- BiCu2O2(PO4) (Pnma): r²SCAN+U atomic volume 11.9 Å^3/atom [expt.: volume = 11.86 Å³/atom (diffraction)]
- Al3B3N4As2 (P3m1), -1% (0001) biaxial strain: r²SCAN+rVV10 atomic volume 11.1 Å^3/atom
- intermetallic DyCoAl2 (Cmcm): PET-OMat-S (machine-learned potential) atomic volume 17.6 Å^3/atom
- Mg10NbV5O16 (Cm): r²SCAN+U atomic volume 9.7 Å^3/atom
- AlSiP3 (Pnma): r2SCAN atomic volume 17.8 Å^3/atom [expt.: volume = 17.61 Å³/atom (diffraction)]
- Al3InN2PAs (P1): CHGNet 0.3.0 (machine-learned potential) atomic volume 16.9 Å^3/atom
- chalcopyrite CdGeAs2, under an applied pressure of 2 GPa: HISS+SOC atomic volume 24.1 Å^3/atom
- MoPt2 (Immm), -2% uniaxial strain along [010]: MEAM (force field) atomic volume 14.8 Å^3/atom [expt.: unstrained MoPt2 (Immm): volume = 14.77 Å³/atom (diffraction)]
- barium bismuth indium selenide Ba2BiInSe5 (Cmc21): r²SCAN+D4 atomic volume 30.6 Å^3/atom [expt.: volume = 30.29 Å³/atom (293 K, diffraction)]
- indium vanadium oxide InVO4 (F-43m): HSE06 atomic volume 26.0 Å^3/atom [expt.: InVO4 (Cmcm): volume = 13.53 Å³/atom (diffraction)]
- intermetallic Sr2Cu3AgSn4 (P-4m2): r2SCAN atomic volume 22.9 Å^3/atom
- copper hafnium telluride Cu2HfTe3 (C2/m): r2SCAN atomic volume 25.1 Å^3/atom [expt.: volume = 24.42 Å³/atom (diffraction)]
- LiNd2HO3 (Immm): r2SCAN atomic volume 11.6 Å^3/atom
- intermetallic Ta3W4Mo2 (P-3m1): r2SCAN atomic volume 16.4 Å^3/atom
- WSi2C3 (Imm2): SevenNet-0 (machine-learned potential) atomic volume 11.0 Å^3/atom
- ZnIn2Te4 (I-4): r²SCAN0 atomic volume 34.0 Å^3/atom
- magnesium manganese tantalum oxide Mg2Mn2Ta2O9 (P-3c1): r²SCAN+U atomic volume 11.3 Å^3/atom
- chromium zinc tin oxide CrZnSn2O6 (R3): PBEsol atomic volume 11.5 Å^3/atom
- PdPt2 (I4/mmm): r2SCAN atomic volume 15.2 Å^3/atom
- cadmium palladium arsenide CdPd5As (P4/mmm): MACE-MPA-0 (machine-learned potential) atomic volume 16.6 Å^3/atom
- indium vanadium oxide In2V2O7 (Fd-3m): r²SCAN+U atomic volume 10.8 Å^3/atom
- α-NaAlO2 (R-3m): r2SCAN atomic volume 9.4 Å^3/atom
- C15 PrOs2: r2SCAN atomic volume 19.0 Å^3/atom [expt.: volume = 18.75 Å³/atom (diffraction)]
- Cd2BeSeTe2 (P3m1): r2SCAN atomic volume 28.7 Å^3/atom
- BaSn(SO4)2 (P-3): r2SCAN atomic volume 15.8 Å^3/atom
- platinum scandium selenide PtSc6Se5 (C2/m): r2SCAN atomic volume 20.8 Å^3/atom
- potassium samarium yttrium selenide K3Sm2YSe6 (C2/m): r²SCAN+rVV10 atomic volume 29.3 Å^3/atom
- cubic Ca3PCl3: PBEsol atomic volume 25.4 Å^3/atom [expt.: volume = 26.22 Å³/atom (diffraction)]
- CaSc2O4 (Fd-3m): PBEsol atomic volume 13.1 Å^3/atom [expt.: CaSc2O4 (Pnma): volume = 12.20 Å³/atom (diffraction)]
- MgCdSSe (P3m1), under an applied pressure of 8 GPa: r2SCAN atomic volume 22.9 Å^3/atom
- hexagonal CrSi2: r²SCAN+D4 atomic volume 11.5 Å^3/atom [expt.: volume = 12.02 Å³/atom (diffraction)]
- silver manganese gallium selenide AgMn2GaSe4 (I-42m): r2SCAN (remark: not the ground state) atomic volume 25.2 Å^3/atom